Calculated properties

We ran r2SCAN on orthorhombic BaEu2ZnO5 (Pnma, No. 62) (remark: without LO-TO splitting) and found that its highest optical phonon frequency at Γ is 564 1/cm.
We ran PET-OMAD-S (machine-learned potential) on monoclinic MgZnIn (C2/m, No. 12) (remark: without LO-TO splitting) and found that its highest optical phonon frequency at Γ is 233 1/cm.
When rhombohedral Pb3CdTe4 (R-3m, No. 166) is calculated with PET-OMAD-S (machine-learned potential) (remark: without LO-TO splitting), the highest optical phonon frequency at Γ is 118 1/cm.
When cubic Ag3PSe4 (P-43m, No. 215) is calculated with PET-OMAD-S (machine-learned potential) (remark: without LO-TO splitting), the highest optical phonon frequency at Γ is 365 1/cm.
We ran LDA on WC-type molybdenum mononitride (+1.2% shear strain between [11-20] and [0001]) (remark: without LO-TO splitting) and found that its highest optical phonon frequency at Γ is 543 1/cm.
When trigonal Sn2ZnSSe2 (P3m1, No. 156) is calculated with r2SCAN (remark: without LO-TO splitting), the highest optical phonon frequency at Γ is 324 1/cm.
We ran r²SCAN+U on trigonal LaCoRuO6 (P312, No. 149) (remark: has imaginary modes; without LO-TO splitting) and found that its highest optical phonon frequency at Γ is 719 1/cm.
We ran PBEsol on half-Heusler MgCuSb (-1.5% biaxial strain in the (001) plane) (remark: without LO-TO splitting) and found that its highest optical phonon frequency at Γ is 231 1/cm.
When orthorhombic sodium tin trichloride (Cmc21, No. 36) (on the lattice of NaSnBr3) is calculated with rVV10 (remark: without LO-TO splitting), the highest optical phonon frequency at Γ is 224 1/cm.
When tetragonal BeCdGe2Bi4 (I-4, No. 82) is calculated with PBEsol (remark: without LO-TO splitting), the highest optical phonon frequency at Γ is 409 1/cm.
Experimentally, HfSiO4 (I41/amd) has a highest zone-centre phonon of 1022 cm⁻¹ (powder, Raman spectroscopy). When hafnon (hafnium silicate) is calculated with r2SCAN (remark: without LO-TO splitting), the highest optical phonon frequency at Γ is 1026 1/cm.
When Mg2SiGe2 (Cm) is calculated with r2SCAN (remark: without LO-TO splitting), the highest optical phonon frequency at Γ is 348 1/cm.
When orthorhombic InGaPAs (Pmm2, No. 25) is calculated with r2SCAN (remark: without LO-TO splitting), the highest optical phonon frequency at Γ is 324 1/cm.
We ran r²SCAN+U on trigonal CsFeMo2O8 (P-3, No. 147) (remark: without LO-TO splitting) and found that its highest optical phonon frequency at Γ is 965 1/cm.
When trigonal Zr2SSeTe2 (P3m1, No. 156) (-1% biaxial strain in the (0001) plane) is calculated with r²SCAN+rVV10 (remark: without LO-TO splitting), the highest optical phonon frequency at Γ is 297 1/cm.
When Cs2SrCdBi2 (P-4m2) (on the lattice of Cs2SrMgBi2) is calculated with SevenNet-l3i5 (machine-learned potential) (remark: without LO-TO splitting), the highest optical phonon frequency at Γ is 105 1/cm.